Formula	Space group	System	Method	Remark	Result	experimental value
Ge₂SbY₄	I4̄2d	-	r2SCAN meta-GGA	-	transport spin polarization (negative if minority spins dominate) 88 %; lowest Drude plasma frequency in any crystal direction 1.43 eV; free-carrier plasma frequency along the direction where it is highest 1.50 eV; ρλ product 49.4 10⁻¹⁶ Ω m²; best-axis ρλ product 44.4 10⁻¹⁶ Ω m²; ρλ along the worst axis 52.4 10⁻¹⁶ Ω m²	-
AgTe₂	Pa3̄	-	r2SCAN with the coupling to phonons	-	electronic heat capacity coefficient γel (r2SCAN functional) 7.47 mJ/(mol K²)	-
AgKO₄Sc₂	P3̄m1	-	r2SCAN+rVV10	-	cell volume per atom 13.6 Å³/atom	-
zinc-blende SeZn	-	at a pressure of 1 GPa	DFT (PBEsol)	-	bulk modulus 70 GPa	SeZn (F-43m) at ambient pressure: bulk modulus 64.9 GPa (polycrystal, ultrasonic pulse-echo overlap)
HfN₄U₃	I4/mmm	-	r2SCAN meta-GGA	the magnetic order is undecided	maximum local magnetic moment 1.35 Bohr magnetons; Js 0.45 T; absolute value of the spin polarization at EF 45 %; magnetic energy difference ΔE = E_other − EFM (lowest-energy other order) 2 meV per magnetic atom	-
ordered HfTe₁.₅S₁.₅	-	free-standing 2D crystal, biaxial strain ε∥ = +1%	DFT (PBEsol)	-	work function 4.79 eV	-
CaCdP₂Zn	P2₁/m	-	r2SCAN meta-GGA	-	calculated electronic band gap 1.07 eV	-
LiLuTl6	Fm-3m	-	DFT (PBEsol)	-	ω_log 5.6 meV; London penetration depth λL in the clean limit 43 nm; coherence length ξ of the defect-free superconductor 294 nm; superconducting gap variation over the Fermi surface 14 %; product λ⟨ω²⟩ of EPC constant and mean square phonon frequency 46 meV²	-
In2GaAlO6	R3	Si substituting for Al, 1 in 4	DFT-LDA	doubtful: it includes the strain energy of another functional's geometry	energy of substitution 2.07 eV	-
AlAsInP	P3m1	(0001) in-plane biaxial strain of +2.4%	HSE06@PBE	-	calculated electronic band gap 1.74 eV	-
Ba₂LuO₆Ta	Fm3̄m	-	r2SCAN meta-GGA	-	G 97 GPa; Young modulus 241 GPa	-
Br₂CsIn	Pmm2	-	r2SCAN+rVV10	-	ΔEf -1.36 eV atom⁻¹	-
rock-salt CTi	Fm3̄m	-	r2SCAN meta-GGA	-	resistivity ρ at 300 K 11.8 uOhm cm	resistivity 68 μΩ cm (cubic (A1))
HgNp	P4/mmm	-	DFT (PBE)	-	density 15.23 g/cm3; cohesive energy per atom 2.48 eV atom⁻¹; N(EF) 1.91 per eV per atom	-
Ge₃Ho₃Ru₂	Cmcm	-	r2SCAN+rVV10	-	largest intraband plasma frequency 2.79 eV; ratio of the highest to the intermediate plasma energy ħω_p 1.5	-
cubic InP	F4̄3m	+1.2% [111] uniaxial strain	GFN1-xTB (tight binding)	-	E(ε) − E(0) 1.017 meV per atom; uniaxial stress (tension positive) 1.041 GPa	-